Calculated properties

Q: What does r2SCAN+U give for Sr2MnCrCmO7 (space group I4mm)?
A: The modulus of the Mn atomic spin moment with SO coupling is 2.85 μ_B, the modulus of the Cr atomic spin moment with SO coupling is 2.16 μ_B, the Cm-site μ_spin magnitude (incl. SO coupling) is 6.46 μ_B and the net μ_spin (SOC) is 7.39 μB per formula unit.

Task: estimate the PBEsol+D3(BJ) result for LaSF (lanthanum fluorosulfide) (space group R-3m).
Answer: calculated E_g^dir 2.962 eV
Experimentally, LaSF (P4/nmm) has a band gap of 2.8 eV (optical absorption edge).

Task: estimate the DD-RSH-CAM result for a V_P center in Cd2Sn2AsP3 (space group C2) (4c site (0.25, 0.26, 0.74)) (remark: further charges may be stable).
Answer: charge-state transition level (+/0) referenced to the VBM 0.55 eV, charge-state transition level (+/0) under the CBM 0.44 eV, charge-state transition level (0/-) referenced to the VBM 0.79 eV and charge-state transition level (0/-) under the CBM 0.21 eV

Task: estimate the DFT (r2SCAN) result for LiScS2 (space group I4_1/amd).
Answer: calculated E_g^dir 1.663 eV

Task: estimate the r2SCAN with HSE06's shift result for a-As35Sb25Se16S24 (remark: a learned potential made the glass).
Answer: n at 1550 nm 3.318

Q: What does r2SCAN + spin-orbit coupling give for double perovskite BYNO?
A: The spin splitting of the valence band is 0.00 meV, the α (VB spin splitting) is 0.00 eV Å, the CB split-off energy is 0.069 eV, the CB spin splitting is 0.00 meV and the k-linear conduction-band spin-splitting coefficient is 0.00 eV Å.

Task: estimate the DFT (r2SCAN) result for TaNb2W (space group P2/m).
Answer: optical absorption per unit volume of a small spherical particle in water between 400 and 700 nm 13 μm²/μm³ and optical absorption per unit volume of a small spherical particle in water between 700 and 1350 nm 5.0 μm²/μm³

Task: estimate the r2SCAN + spin-orbit coupling result for Hg2Ge2As3P (space group C2) (remark: The undoped crystal's own electrons and holes change the coefficient by 10 μV/K or more up to 10¹⁹ per cm³ at 300 K, up to 10¹⁹ at 600 K and up to 10²⁰ at 900 K, and the second set's often at heavier doping and lower temperature too. Those values, of which some even have their sign reversed, hang on the gap, and on giving electrons and holes the same relaxation time. r2SCAN usually makes a gap too narrow. HSE06 gives these bands a gap of 0.04 eV).
Answer: electrical conductivity per relaxation time σ/τ of the undoped material at 300 K 0.53 ×10¹⁸ per Ω m s, electrical conductivity per relaxation time σ/τ of the undoped material at 600 K 1.7 ×10¹⁸ per Ω m s and electrical conductivity per relaxation time σ/τ of the undoped material at 900 K 3.2 ×10¹⁸ per Ω m s

Q: What does r2SCAN+rVV10 give for Zr3Te2 (space group I4/mmm)?
A: The bare conduction-electron plasma energy E_p is 2.97 eV, the smallest eigenvalue of the unscreened plasma frequency tensor is 1.16 eV, the position of the lowest plasmon resonance is 17.49 eV, the solar-weighted absorptance of an optically thick sample is 59 %, the light transmittance τ_v of a 10 nm layer is 35 % and the width of the hyperbolic region is 0.00 eV.

Task: estimate the r2SCAN+rVV10 result for CdCl2 (cadmium chloride) (space group R-3m).
Answer: root-mean-square displacement of Cd along one axis at 0 K 0.047 angstrom and root-mean-square displacement of Cl along one axis at 0 K 0.059 angstrom

Q: What does r2SCAN, against HSE06's band edges give for an As_Se center in ordered MgTe0.5Se0.5 (space group I-42d)?
A: The E_C − E_D is 2.70 eV, the acceptor charge transition level referenced to the VBM is 1.14 eV, the deepest defect energy level (above the VBM or below the CBM, whichever is closer) is 1.14 eV, the acceptor-related photoluminescence band maximum ħω_max is 1.62 eV and the classical capture barrier is 1.43 eV.

Q: What does DFT (r2SCAN) give for Hf2MnAl3 (space group R-3m)?
A: The bulk modulus B_0 is 121 GPa.

Q: What does hybrid DFT (HSE06) give for a (010) slab of VSiO3 (space group C2/c) (VO2 termination above VSi2O2, from the bulk band edges)?
A: The surface EA is 1.20 eV.

Task: estimate the r2SCAN+rVV10 result for BaS3 (barium trisulfide) (space group P-42_1m).
Answer: specific heat at constant volume at 298 K 0.388 J/(g K)

Task: estimate the r2SCAN with HSE06 band edges result for a H_i center in zircon-type scandium arsenate (remark: further charges may be stable).
Answer: ZPL energy for hole capture by the -1 charge state 4.32 eV, E_rel (h⁺ capture at q = -1) 2.83 eV, mean phonon energy of the q → q + 1 hole-capture transition with q = -1 51 meV, HR factor S, lower limit (h⁺ capture, charge state -1) 55.0, classical energy barrier for hole capture by multiphonon emission at charge -1 0.20 eV and peak photon energy emitted if hole capture by the -1 charge state is radiative 1.49 eV

Q: What does DFT (r2SCAN) give for Sc3PdAl3Ge2 (space group P-62m)?
A: The elastic tensor component C11 is 183 GPa, the elastic tensor component C12 is 67.8 GPa, the elastic tensor component C13 is 70.6 GPa, the elastic tensor component C33 is 198 GPa and the elastic tensor component C44 is 92.9 GPa.